First-principles data

- Y2CuGa [Fm-3m], (110) surface, 12.3 Å film: DFT (r2SCAN) calculated bandgap energy 0.0 eV
- CuAu5Bi [P4/mmm]: DFT (r2SCAN) unscreened Drude ħω_p 6.59 eV, lowest of the three principal unscreened plasma energies 6.23 eV, plasmonic quality factor −ε1/ε2 at 633 nm 0.91, solar absorptance of an opaque sample 25 %, T_vis of a 10 nm film 28 %, width of the hyperbolic region 0.00 eV
- InAgGeSe₄ [No. 82], at 600 K: r²SCAN+rVV10 lattice thermal conductivity 1.1 W m⁻¹ K⁻¹, isotopically pure κph 1.1 W m⁻¹ K⁻¹, κL at 100 nm grain size 0.76 W m⁻¹ K⁻¹, lattice contribution to the thermal diffusivity 0.68 mm²/s, volumetric heat capacity at constant volume 1.58 MJ/(m³ K), specific-heat-weighted anharmonic phonon linewidth in percent of frequency 4.9
- MgPdF6 [P312]: DFT (r2SCAN) cell volume per atom 11 Å³ per atom; vs experimental value: MgPdF6 (R-3): volume = 12.06 Å³/atom (diffraction)
- Np₃K₂RbS₈ [No. 8]: r²SCAN+rVV10 shortest Np–S distance 2.59 Å, shortest K–S distance 3.03 Å, shortest Rb–S distance 3.10 Å
- Ta₄Sr₃O₁₂ [No. 229]: r²SCAN, intrinsic part, bands filled at 300 K r2SCAN spin Hall conductivity with spin polarization parallel to the spin current 0 ħ/e S/cm, spin Hall conductivity (r2SCAN) -55 ħ/e S/cm
- AuPt₅V₄ [No. 123]: DFT (r2SCAN) maximum ρλ over the transport axes 25.9 ×10⁻¹⁶ Ω m²
- Cu₂BaSiTe₄ [No. 9], temperature: 300: derived from AMSET without the carriers' screening of phonons (r²SCAN's bands fitted to HSE06's, with spin-orbit coupling), and from the phonons' Boltzmann equation (r²SCAN+rVV10) figure of merit zT at 600 K and optimal hole doping, with κl scaled from its 300 K value 0.69
- Al₄Cu₂La₃ [No. 12]: DFT (r2SCAN) modulus of rigidity (G) 24.6 GPa, E 64.9 GPa, transverse contraction ratio 0.32, mass density 5.20 g/cm3, bulk modulus (K) 57.4 GPa, universal anisotropic index 2.8
- BiGaZr₆ [No. 200]: DFT (LDA) density of states within about 0.4 eV of the Fermi energy 1.247 states/eV per atom
- CoAgSe₂ [No. 160]: DFT (r2SCAN) n(Ag 4d) per atom summed over filled states 9.8, centroid of the occupied Ag 4d PDOS (E_VBM = 0) -4.19 eV, n(Co 3d) per atom summed over filled states 7.7, centroid of the occupied Co 3d PDOS (E_VBM = 0) -1.80 eV, n(Se 4p) per atom summed over filled states 4.6, centroid of the occupied Se 4p PDOS (E_VBM = 0) -3.75 eV
- film of P4/mbm V₃B₂(100) on C2/m Ni₃Sn₄(001): r²SCAN+rVV10 interface separation energy 3.68 J/m², closest atomic contact across the interface 2.05 Å, ΔΦ (V₃B₂ relative to Ni₃Sn₄) -0.71 eV
- WMgLa₂O₆ [No. 2]: r²SCAN+U modulus of rigidity (G) 53.4 GPa, E 144 GPa, transverse contraction ratio 0.34, mass density 7.61 g/cm3, bulk modulus (K) 148 GPa, universal anisotropic index 1.9
- InAg₂Ta [No. 99]: hybrid DFT (HSE06) lowest optical phonon frequency at Γ (imaginary shown as negative) 71.82 1/cm
- GaInMnF₆ [No. 149], (21̄1̄4) face, F-terminated, with MnInGaF₄ beneath: r²SCAN+U site-projected magnetic moment of the outermost Mn atoms 4.09 μB
- L12 Pt₃Hf [No. 221], -2.25% biaxial strain in the (001) plane, other dimensions held: DFT-PBEsol lowest optical phonon frequency at Γ (imaginary shown as negative) 125.3 1/cm
- Ga₃TlCl₈ [No. 12]: r²SCAN+rVV10 mh* (15° from c) 2.8 m0, hole effective mass along b 4.8 m0, effective hole mass along a direction tilted 15° from the normal to the b–c plane 7.2 m0
- CuAl₃W₁₀Ti₂ [No. 42], +4.5% biaxial strain in the (001) plane: hybrid DFT (HSE06) cell volume per atom 16 Å³ per atom
- Pd₅Y₂Ge₂ [No. 123]: DFT (r2SCAN) Ge-site Vzz 5.91 ×10²¹ V/m², quadrupole asymmetry parameter for germanium 0.00, Ge quadrupolar coupling constant CQ (absolute value) 28.0 MHz, highest-frequency Ge NQR line 4.67 MHz
- Fm-3m LuS(100) on P63/mmc CaIn2P2(10-10): r²SCAN+rVV10 with HSE06 band edges (remark: this method failed a lab check: a barrier's change between two metals on one substrate) electron Schottky barrier 1.38 eV, hole Schottky barrier -0.23 eV
- IrTi₃Sr₄O₁₂ [No. 83], (110) face, terminated by 2 O, with Ti₃IrO₄ beneath, from the bulk band edges: DFT (r2SCAN) surface ionization potential 5.3 eV
- Ti5VIr6 [Immm]: DFT (r2SCAN) ωp 3.02 eV, vF,rms 3.56 ×10⁵ m/s, electrical resistivity times electron MFP 21.2 ×10⁻¹⁶ Ω m², smallest principal plasma frequency 2.56 eV, Drude plasma energy (maximum over directions) 3.73 eV, product of resistivity and electron mean free path along the most favourable axis 12.7 ×10⁻¹⁶ Ω m²
- Li₂Rb₂SiO₄ [No. 2], aluminum-on-silicon substitution (Al_Si): r²SCAN with HSE06 band edges zero-phonon line (ZPL) for electron capture at q = 0 4.21 eV
- C₇H₁₄O₆P₂ [No. 15]: r²SCAN+rVV10 average Bader volume of C 8.9 Å^3, average Bader volume of H 6.2 Å^3, average Bader volume of P 3.6 Å^3, average Bader volume of O 16.1 Å^3